DFT results

Compound  Space group  System  Theory  Remark  Result  lab value
NH<sub>4</sub>MnPO<sub>4</sub>·H<sub>2</sub>O  Pnma  -  r²SCAN+U+rVV10  -  net magnetization 0.0 Bohr magnetons per atom  -
ZrTaPd14  P4/mmm  -  r2SCAN meta-GGA  -  Bader volume averaged over Zr sites 11.9 Å³; Bader volume averaged over Ta sites 12.7 Å³; Bader volume averaged over Pd sites 15.7 Å³  -
MoSc  Imma  -  r2SCAN meta-GGA  -  ⟨ε<sub>2</sub>^inter⟩ (800–2500 nm) 27  -
Al(111) (Fm-3m) on top of Si<sub>2</sub>CN<sub>4</sub>(100) (Aea2)  -  -  r²SCAN+rVV10  this method failed a lab check: work of separation  ideal work of separation 1.36 J/m²  -
BaPdAg2  R-3m  -  DFT (PBEsol)  -  lowest Γ-point phonon frequency excluding acoustic modes (imaginary reported as negative) 47.63 cm^-1  -
InI2  Pnna  -  r²SCAN+rVV10  -  theoretical band-gap energy 1.8 eV  -
defect chalcopyrite mercury indium selenide  -  -  r²SCAN+rVV10 and r²SCAN  -  elastic tensor component C<sub>16</sub> 0.6 GPa  -
Mg2TiFeRh4  P4/mmm  -  r2SCAN meta-GGA  -  L* (CIELAB colour) 80; CIELAB a* (+ red, − green) -2; b* value -1; colour coordinate C* (CIELAB) 2  -
S<sub>6</sub>TaU<sub>2</sub>  P2<sub>1</sub>/c  -  r2SCAN meta-GGA  -  volume 22 Å³ per atom  -
Si impurity on the Ga site at the Pt(311)/GaN(10-10) interface  -  incorporated dose: 2.02x10^14 at/cm2  HSE06 hybrid DFT  a lone dopant may differ; an idealized interface; the same calculation in r2SCAN failed its lab check on Si and Ge  Φ<sub>Bn</sub> 1.26 eV; barrier height for hole injection from the contact 1.93 eV  -
CdCu<sub>2</sub>S<sub>2</sub>SnTe<sub>2</sub>  Fmm2  hole carriers  r²SCAN+SOC  The undoped crystal's own electrons and holes change the coefficient by 10 μV/K or more up to 10¹⁹ per cm³ at 300 K, up to 10²⁰ at 600 K and up to 10²⁰ at 900 K, and the second set's often at heavier doping and lower temperature too. Those values, of which some even have their sign reversed, hang on the gap, and on giving electrons and holes the same relaxation time. r2SCAN usually makes a gap too narrow. HSE06 gives these bands a gap of 0.53 eV  (S²σ/τ)_max at T = 300 K subject to abs(S) ≥ 100 μV/K 6.7 ×10¹⁰ W/(m K² s)  -
Ag5(PO4)Te  P4/nmm  -  r2SCAN meta-GGA  -  vibrational frequency with the highest IR intensity 969 cm^-1; infrared intensity I<sub>IR</sub> of the strongest IR-active phonon 2122 km/mol; ΣI_IR 5285 km/mol; highest LO frequency of the IR-active modes 1017 cm^-1  -
beta-trisilicon tetranitride  P6<sub>3</sub>/m  substitutional B impurity at the Si site next to a substitutional O impurity at the N site  HSE06 hybrid DFT  -  binding energy E<sub>b</sub> (isolated defects minus complex) for E<sub>F</sub> at the VBM 1.11 eV; binding energy E<sub>b</sub> (isolated defects minus complex) for E<sub>F</sub> at midgap 1.91 eV  -
Pt<sub>4</sub>Zn<sub>9</sub>Zr<sub>11</sub>  Cmmm  -  r2SCAN meta-GGA  -  net magnetization 0.0 Bohr magnetons per atom  -
Cd<sub>4</sub>O<sub>5</sub>Zn  R3m  -  r2SCAN meta-GGA  -  volumetric mass density 6.44 g cm⁻³; energy above the lowest-energy combination of other phases 110 meV/atom; cohesive energy E<sub>c</sub> 3.22 eV per atom  -
MoOBr2  C2/c  -  r²SCAN+U+rVV10  -  site magnetic moment (max.) 1.52 μB; saturation magnetisation μ_0M_s 0.22 T; magnetic energy difference ΔE = E<sub>other</sub> − E<sub>FM</sub> (lowest-energy other order) 2 meV per magnetic atom  -
LaAlGeO5  C2/c  neutral Al vacancy, 48-atom cell, from the pure elements  HSE06 hybrid DFT  doubtful: it includes the strain energy of another functional's geometry  formation energy 12.5 eV  -
RbN<sub>3</sub>(001) (I4/mcm) deposited on CdSe(100) (F-43m)  -  -  r²SCAN+rVV10 with HSE06 band edges  -  valence band offset E<sub>v</sub>(RbN<sub>3</sub>) − E<sub>v</sub>(CdSe) -0.678 eV; conduction band offset E<sub>c</sub>(RbN<sub>3</sub>) − E<sub>c</sub>(CdSe) 3.49 eV  -
S<sub>4</sub>TeZn<sub>5</sub>  R3m  under an applied pressure of 4.5 GPa  r2SCAN meta-GGA  -  volume 20 Å³ per atom  -
vanadium antimonate (VSbO<sub>4</sub>)  I4<sub>1</sub>md  -  r2SCAN meta-GGA  -  volumetric mass density 5.96 g cm⁻³; cohesive energy E<sub>c</sub> 5.17 eV per atom  VSbO4 (P42/mnm): density 5980 kg/m³
NbAs  Cmcm  -  r2SCAN meta-GGA  -  modulus of elasticity in shear 97.2 GPa; Young's modulus E 244 GPa; Poisson's coefficient ν 0.26; volumetric mass density 8.10 g cm⁻³; hydrostatic bulk modulus 167 GPa; elastic anisotropy (universal index) 0.23  NbAs (tetragonal, I41md): density 7.93 g/cm³, bulk modulus 180 GPa (high-pressure XRD)
tin zinc aluminum oxide glass (Zn/(Sn+Zn+Al) = 0.29, Al/(Sn+Zn+Al) = 0.17)  -  -  r²SCAN+rVV10  a learned potential made the glass  gravimetric density 5.940 g cm⁻³; elastic modulus 126.250 GPa; ⟨CN_cation⟩ 5.313; mean bond length ⟨d⟩ 2.018 Å; formation energy relative to the pure elements -1.942 eV per atom  -
Ir<sub>2</sub>Mg<sub>3</sub>RuSn<sub>3</sub>  P-62m  -  r2SCAN meta-GGA  -  magnitude of e²qQ/h at the Ru site 103 MHz; highest ν<sub>NQR</sub>(Ru) 31.0 MHz; EFG V<sub>zz</sub> (Sn) 13.8 ×10²¹ V/m²; asymmetry parameter of the electric field gradient at Sn 0.90  -
CaGa<sub>8</sub>Pd<sub>4</sub>  I4/mmm  -  r2SCAN meta-GGA  -  calcium 3d density of states at the Fermi energy per eV per calcium atom 0.45; palladium 4d density of states at the Fermi energy per eV per palladium atom 0.21; gallium 4s density of states at the Fermi energy per eV per gallium atom 0.078; gallium 4p density of states at the Fermi energy per eV per gallium atom 0.24  -